Computed values

tetragonal HfYGe (I4/mmm, #139) | DFT-r2SCAN | cell volume per atom: 23 A^3/atom
tetragonal GaPO4 (I-4, #82) | DFT-PBEsol | cell volume per atom: 15 A^3/atom [expt.: GaPO4 (P3121): volume = 12.74 Å³/atom (293 K, diffraction)]